DFT results

At the PBEsol+DMFT level, monoclinic Ca2YRuO6 (space group C2/m, monoclinic) (same cell size and shape as Ca2ScRuO6) shows a calculated electronic band gap of 1.16 eV. At the HSE06 hybrid DFT level, tetragonal Ga2AlPAs2 (space group I-4m2, tetragonal) (under 0.5 GPa pressure) shows a calculated electronic band gap of 2.14 eV. At the DFT (PBEsol) level, V8Zn (space group I4/mmm) (-0.5% uniaxial strain along [100]) shows a calculated electronic band gap of 0.00 eV. According to HSE06 hybrid DFT, delafossite silver aluminium oxide (space group R-3m, rhombohedral) (+1.5% (10-10) biaxial strain, out-of-plane dimension fixed) has a calculated electronic band gap of 2.65 eV. In experiments on unstrained AgAlO2 (3-layer polytype, R-3m), the band gap is 3.2 eV (powder, diffuse reflectance). At the HSE06 hybrid DFT level, a random alloy of Ga0.875Fe0.125As (space group F-43m) (remark: HSE06's gap comes out narrower than the semilocal one, so one of them is wrong) shows a calculated electronic band gap of 0.11 eV. At the rVV10 level, La2AsN (space group P4/mmm) shows a calculated electronic band gap of 0.00 eV. At the GW (G₀W₀@r²SCAN) level, monoclinic K2WO3S (space group C2/m, monoclinic) shows a calculated electronic band gap of 6.12 eV. According to r2SCAN meta-GGA, rhombohedral Rb3YIrO6 (space group R-3c, rhombohedral) has a calculated electronic band gap of 1.08 eV. According to r2SCAN meta-GGA, Ba4PtNi (space group C2/m) has a calculated electronic band gap of 0.00 eV. At the B3PW91 level, AgGa3As2Te2 (space group P-4m2) shows a calculated electronic band gap of 0.95 eV. At the HISS+SOC level, tetragonal LuScZnIn (space group I4/mmm, tetragonal) ((110) biaxial strain, ε = -3%) shows a calculated electronic band gap of 0.00 eV. At the r2SCAN meta-GGA level, CuAg2Zn5 (space group I4/mmm) shows a calculated electronic band gap of 0.00 eV. At the AM05 level, RbIr2As2 (space group I4/mmm) shows a calculated electronic band gap of 0.00 eV. According to HSE06 hybrid DFT, monoclinic CoRhAs2S2 (space group P21, monoclinic) has a calculated electronic band gap of 1.74 eV. According to HSE06 hybrid DFT, orthorhombic Zn2TaN3 (space group Cmc21, orthorhombic) has a calculated electronic band gap of 3.61 eV. In experiments on Zn2TaN3 (alloy, P63mc), the band gap is 2.4 eV (film, UV-Vis absorption). According to r²SCAN+rVV10, rhombohedral AgSn2TeSe3 (space group R-3m, rhombohedral) has a calculated electronic band gap of 0.00 eV. At the OFR2 level, triclinic C12H10I2CdN2O4 (space group P-1, triclinic) shows a calculated electronic band gap of 1.71 eV. According to RS-DDH, rhombohedral Sc2ZnO4 (space group R3m, rhombohedral) (under 4 GPa pressure) has a calculated electronic band gap of 5.18 eV. At the r2SCAN meta-GGA level, orthorhombic NpRu2RhB2 (space group Cmmm, orthorhombic) shows a calculated electronic band gap of 0.00 eV. According to r²SCAN+rVV10, monoclinic CeBr2Cl6 (space group C2/c, monoclinic) has a calculated electronic band gap of 0.54 eV. According to LDA (VWN), trigonal CdGeIn2O5 (space group P3m1, trigonal) (remark: doubtful: the gap is so narrow that the bands may be crossed or inverted) has a calculated electronic band gap of 0.07 eV. According to HSE06 hybrid DFT, tetragonal Sr2FeAlO6 (space group P4/mmm, tetragonal) has a calculated electronic band gap of 0.00 eV. At the HSE06 hybrid DFT level, Ca2LaSbO6 (space group Pc) shows a calculated electronic band gap of 5.74 eV. According to DD-r²SCANH, anhydrite (anhydrous calcium sulfate) has a calculated electronic band gap of 10.54 eV. At the r²SCAN0+SOC level, rhombohedral ordered Ga0.375Al0.625As (space group R3m, rhombohedral) shows a calculated electronic band gap of 2.67 eV. According to HSE06 hybrid DFT, Ba2Cu3O5 (space group Cmmm) has a calculated electronic band gap of 0.00 eV. According to DFT (PBEsol), tetragonal Sr4PbSe5 (space group I4/mmm, tetragonal) (same cell size and shape as Sr4PbS5) has a calculated electronic band gap of 1.01 eV. At the HSE06 hybrid DFT level, Ca2PbSnSi2O10 (space group P-1) shows a calculated electronic band gap of 4.02 eV. At the PBEsol+SOC level, Mn2FeSi (space group F-43m) (on the lattice of Mn2FeGe) (remark: doubtful) shows a calculated electronic band gap of 0.00 eV. According to HSE06 hybrid DFT, C26H8F2N4S4 (space group P-1) has a calculated electronic band gap of 0.78 eV. At the HSE06 hybrid DFT level, monoclinic K3Pa2UN6 (space group C2/m, monoclinic) shows a calculated electronic band gap of 3.00 eV. According to r2SCAN meta-GGA, HfZr2O6 (space group Imma) has a calculated electronic band gap of 4.51 eV.